DFT-PBEsol gives YTaN2O (P3221) a volume of 12.3 Å³ per atom.
In experiments on LaCu2Si2 (I4/mmm), the Debye temperature is 410 K (polycrystal, calorimetric, low-temperature specific heat by thermal relaxation). DFT-r2SCAN predicts that LaCu2Si2 (I4/mmm) has a highest phonon frequency of 369 cm-1, a mean phonon frequency of 194 cm-1, a Debye temperature of the mean phonon frequency of 373 K, a widest phonon gap of 91 cm-1, a zero point energy of 36.1 meV/atom and an isochoric specific heat at 298 K of 0.355 J/(g K).
As measured, FeTe2 (Pnnm) has a band gap of 0.92 eV (thermal gap). DD-r²SCANH with spin-orbit coupling predicts that marcasite FeTe2 (Pnnm) (on the r2SCAN structure) has a calculated band gap of 0.75 eV.
DFT-r2SCAN predicts that WPt2 (Immm) (-2.25% uniaxial strain along [100], other dimensions held) has a density of states within about 0.2 eV of the Fermi level of 0.518 states/eV per atom, a mean Fermi velocity of 6.093 10⁵ m/s, an energy relative to the unstrained cell of 13.53 meV/atom and a uniaxial stress, positive in tension of -13.48 GPa.
r²SCAN + SOC predicts that negative charge carriers (e⁻) in Zn2Sn2SbP3 (C2) (remark: The undoped crystal's own electrons and holes change the coefficient by 10 μV/K or more up to 10¹⁸ per cm³ at 900 K, and the second set's often at heavier doping and lower temperature too. Those values hang on the gap, and on giving electrons and holes the same relaxation time. r2SCAN usually makes a gap too narrow. HSE06 gives these bands a gap of 1.00 eV) has a highest power factor over relaxation time (300 K) of 11 ×10¹⁰ W/(m K² s), a highest power factor over relaxation time (600 K) of 41 ×10¹⁰ W/(m K² s) and a highest power factor over relaxation time (900 K) of 76 ×10¹⁰ W/(m K² s).
r²SCAN+rVV10 with HSE06 band edges gives Fm-3m PbSe(100) on P63/mmc MoTe2(0001) a valence offset (film less substrate) of 0.606 eV.
Boltzmann equation in PBEsol predicts that chalcopyrite MgSiAs2 (temperature: 300) has a mean lattice thermal conductivity at 300 K by the Boltzmann equation in PBEsol of 11.41 W/(m K), a lattice thermal conductivity in its worst direction at 300 K by the Boltzmann equation in PBEsol of 10.82 W/(m K), a ratio of the best direction's lattice thermal conductivity to the worst's at 300 K by the Boltzmann equation in PBEsol of 1.08, a mean width of the phonons, as a share of their frequency, at 300 K by the Boltzmann equation in PBEsol of 0.71 % and a share of the lattice thermal conductivity that is tunnelling between modes at 300 K by the Boltzmann equation in PBEsol of 1.13 %.
DFT-PBEsol predicts that Y3SiC (Pm-3m) has a Poisson's ratio (Hill average) of 0.200, a longitudinal speed of sound in a polycrystal of 6.199 km/s, a transverse speed of sound in a polycrystal of 3.796 km/s and an elastic Debye temperature of 449.3 K.
DFT-r2SCAN gives Y6SnGe2S3 (C2/m) a field gradient Vzz (Sn) of 10.2 ×10²¹ V/m², a field gradient's asymmetry (Sn) of 0.43, a field gradient Vzz (Ge) of 0.83 ×10²¹ V/m², a field gradient's asymmetry (Ge) of 0.73, a quadrupole coupling size (Ge) of 3.95 MHz and a highest NQR line (Ge) of 0.629 MHz.
r²SCAN+U ΔSCF, scaled to measurement predicts that Li3YI6 (C2) has an estimated energy of Ce³⁺'s lowest 4f-5d absorption of 3.15 eV.
r²SCAN+U gives BaFe2(PO4)2 (P1) a Neel temperature of 54 K, a mean field temperature of 142 K, a Curie Weiss temperature of 70 K, a magnon bandwidth of 33 meV and a fastest magnon speed of 3.8 km/s.
DFT-r2SCAN predicts that CsCuTc2O8 (P-3) has an electron density of states mass of 3.8 m_e, an effective density of conduction states at 300 K of 1.8e+20 per cm³, a distance to the next conduction band of 0.24 eV, a hole mass of 5.7 m_e, a hole density of states mass of 12 m_e and an effective density of valence states at 300 K of 1e+21 per cm³.
DFT-r2SCAN predicts that Dy6Zn23 (Fm-3m) has an elastic constant (C11) of 135 GPa, an elastic constant (C12) of 61.5 GPa and an elastic constant (C44) of 59.1 GPa.
r²SCAN + SOC predicts that holes in Ba4OCl6 (P63mc) (remark: The holes are so heavy that they may hop rather than move in bands, which the calculation assumes) has a Seebeck coefficient at 900 K (doping 1e+18 per cm³) of 814 μV/K, a Seebeck coefficient at 900 K (doping 1e+19 per cm³) of 615 μV/K, a Seebeck coefficient at 900 K (doping 1e+20 per cm³) of 417 μV/K and a Seebeck coefficient at 900 K (doping 1e+21 per cm³) of 214 μV/K.
r²SCAN+rVV10 gives the neutral Te vacancy (V_{Te}) (next to 1 Ge and 2 Sn) in Sn2Ge2STe3 (Pm) (32-atom cell) a mean outward shift of the defect site's first shell of neighbours of -0.590 Å and a largest shift of a host atom of 0.651 Å.
r²SCAN+rVV10 predicts that the (100) face of CuBe2GaTe4 (I-4) has a surface energy of 0.86 J/m².
HSE06 + SOC predicts that negative charge carriers (e⁻) in zavaritskite (BiOF) has a Seebeck coefficient at 900 K (doping 1e+18 per cm³) of -582 μV/K, a Seebeck coefficient at 900 K (doping 1e+19 per cm³) of -385 μV/K, a Seebeck coefficient at 900 K (doping 1e+20 per cm³) of -197 μV/K and a Seebeck coefficient at 900 K (doping 1e+21 per cm³) of -81 μV/K.
EAM (force field) gives B2 MoW an elastic Debye temperature of 405.5 K.
r²SCAN+rVV10 predicts that Dy2O3(110) deposited on InGaAs2(112) [zincblende (110)] has a work of separation of 0.73 J/m², a shortest distance across of 1.93 Å and an interface dipole of -1.80 eV.
r²SCAN with HSE06 band edges gives B at the C position (B_{C}) in 27R-SiC (site 3a at 0 0 0.03) an emission width at 300 K (electron capture at charge 0) of 0.43 eV.
HSE06+D3 predicts that La4Te2I3 (P-3m1) has a calculated band gap of 0.00 eV.
DFT-r2SCAN gives Fe2Co5Si (Pbam) a magnetisation of 1.75 T and a spin polarisation at Fermi level of -36 %.
r²SCAN+rVV10 predicts that C5H3NOS (P21/c) has a bulk over shear modulus of 2.18, a longitudinal sound speed of 3.63 km/s, a transverse sound speed of 1.94 km/s, a mean sound speed of 2.16 km/s, a Debye temperature of 280 K and a minimum lattice thermal conductivity of 0.79 W/(m K).
HSE06 + SOC gives the interface of SiGe (Ge content 87.5%) with GaPSb (Sb content 50%) (substrate: In0.25Ga0.75As(110)) a hole barrier from the first layer into the second of 0.306 eV, a calculated first layer's gap of 0.392 eV and a calculated second layer's gap of 1.29 eV.
DFT-r2SCAN gives Al3BN4 (Cm) an electron mass (along b) of 0.32 m_e, an electron mass (at 8° from the normal to the ab plane) of 0.40 m_e and an electron mass (at 8° from a) of 1.3 m_e.
G0W0@HSE06 gives NaHF2 (R-3m) a least direct gap by G0W0 from HSE06 of 13.15 eV and an excess of the least direct gap over the band gap by G0W0 from HSE06 of 0.03 eV.
r²SCAN+U predicts that CoCrTeO6 (P-31c) has a quadrupole coupling size (Cr) of 25.6 MHz, a highest NQR line (Cr) of 12.8 MHz, a field gradient Vzz (Te) of 4.01 ×10²¹ V/m², a field gradient's asymmetry (Te) of 0.00, a field gradient Vzz (O) of 8.86 ×10²¹ V/m² and a field gradient's asymmetry (O) of 0.86.
DFT-r2SCAN gives BaAu2GeS4 (C2221) a quadrupole coupling size (Ge) of 4.84 MHz and a highest NQR line (Ge) of 0.802 MHz.
DFT-PBEsol predicts that BaSrPt2Ge6 (Amm2) (-1% uniaxial strain along [001]) (remark: without LO-TO splitting) has a top optical phonon of 239 cm⁻¹.
DFT-PBEsol gives In2Ga3As2Bi3 (Imm2) a density of states within about 0.2 eV of the Fermi level of 0.114 states/eV per atom.
DFT-r2SCAN predicts that BaSr2Mg (I4/mmm) has a quadrupole coupling size (Mg) of 1.23 MHz and a highest NQR line (Mg) of 0.369 MHz.
r²SCAN + SOC predicts that positive charge carriers (holes) in K2SrCr2O8 (R-3m) has a Seebeck coefficient at 900 K (doping 1e+18 per cm³) of 823 μV/K, a Seebeck coefficient at 900 K (doping 1e+19 per cm³) of 625 μV/K, a Seebeck coefficient at 900 K (doping 1e+20 per cm³) of 427 μV/K and a Seebeck coefficient at 900 K (doping 1e+21 per cm³) of 234 μV/K.